{"formula": "nitratine (NaNO3)", "sg": "R-3c", "xc": "DFT (PBEsol)", "lowest zone-center optical phonon frequency (negative if imaginary) [cm^-1]": 68.01, "mean linear expansion coefficient α at 300 K [ppm/°C]": 38.15, "Grüneisen coefficient at a temperature of 300 K": 1.390, "heat capacity C_p at 300 K [J/(mol K)]": 87.05, "entropy (298.15 K) [J/(mol K)]": 112.70, "lab value": "heat capacity = 22.24 cal/(mol K) (II, 298 K), standard entropy = 116 J/(mol K) (298 K)"}
{"formula": "tetragonal Ag1 Ga1 Te2", "sg": "#122", "xc": "PET-OMAD-S (machine-learned potential)", "lowest zone-center optical phonon frequency (negative if imaginary) [cm^-1]": 31.77, "mean linear expansion coefficient α at 300 K [ppm/°C]": 8.897, "Grüneisen coefficient at a temperature of 300 K": 0.918, "heat capacity C_p at 300 K [J/(mol K)]": 97.32, "entropy (298.15 K) [J/(mol K)]": 177.92, "lab value": "linear thermal expansion coefficient = 4.2 10⁻⁶/K, standard entropy = 186.8 J/(mol K) (298 K, EMF)"}
{"formula": "anatase-type ZrO2", "sg": "I41/amd", "xc": "DFT (PBEsol)", "lowest zone-center optical phonon frequency (negative if imaginary) [cm^-1]": 128.2, "mean linear expansion coefficient α at 300 K [ppm/°C]": 1.190, "Grüneisen coefficient at a temperature of 300 K": 0.290, "heat capacity C_p at 300 K [J/(mol K)]": 57.48, "entropy (298.15 K) [J/(mol K)]": 57.54, "lab value": "ZrO2 (P21/c): standard entropy = 50.4 J/(mol K) (298.15 K, evaluated compilation); ZrO2 (monoclinic (baddeleyite), P21/c): linear thermal expansion coefficient = 8 10⁻⁶/K (293 to 1353 K); ZrO2 (phase not stated): heat capacity = 56.4 J/(mol K) (298 K)"}
{"formula": "half-Heusler MgPtSb", "xc": "PET-OMAD-S (machine-learned potential)", "lowest zone-center optical phonon frequency (negative if imaginary) [cm^-1]": 137.2, "mean linear expansion coefficient α at 300 K [ppm/°C]": 13.17, "Grüneisen coefficient at a temperature of 300 K": 1.969, "heat capacity C_p at 300 K [J/(mol K)]": 72.72, "entropy (298.15 K) [J/(mol K)]": 110.13}
{"formula": "HgMg2S3", "sg": "P3m1", "xc": "PET-OMAD-S (machine-learned potential)", "lowest zone-center optical phonon frequency (negative if imaginary) [cm^-1]": 34.82, "mean linear expansion coefficient α at 300 K [ppm/°C]": 2.587, "Grüneisen coefficient at a temperature of 300 K": 0.275, "heat capacity C_p at 300 K [J/(mol K)]": 135.30, "entropy (298.15 K) [J/(mol K)]": 195.00}
{"formula": "Ga3P2Sb", "sg": "P3m1", "xc": "DFT (PBEsol)", "lowest zone-center optical phonon frequency (negative if imaginary) [cm^-1]": 49.60, "mean linear expansion coefficient α at 300 K [ppm/°C]": 5.436, "CTE perpendicular to c at 300 K [ppm/°C]": 5.518, "CTE ∥ c at 300 K [ppm/°C]": 5.274, "Grüneisen coefficient at a temperature of 300 K": 0.678, "heat capacity C_p at 300 K [J/(mol K)]": 136.50}
{"formula": "trigonal Al2 As3 Ga1", "sg": "#156", "xc": "PET-OMAD-S (machine-learned potential)", "lowest zone-center optical phonon frequency (negative if imaginary) [cm^-1]": 56.05, "mean linear expansion coefficient α at 300 K [ppm/°C]": 4.370, "CTE perpendicular to c at 300 K [ppm/°C]": 3.949, "CTE ∥ c at 300 K [ppm/°C]": 5.214, "Grüneisen coefficient at a temperature of 300 K": 0.528, "heat capacity C_p at 300 K [J/(mol K)]": 135.60}
{"formula": "TaAs2", "sg": "C2/m", "xc": "PET-OMAD-S (machine-learned potential)", "lowest zone-center optical phonon frequency (negative if imaginary) [cm^-1]": 121.5, "mean linear expansion coefficient α at 300 K [ppm/°C]": 6.828, "Grüneisen coefficient at a temperature of 300 K": 1.239, "heat capacity C_p at 300 K [J/(mol K)]": 70.83, "entropy (298.15 K) [J/(mol K)]": 94.29}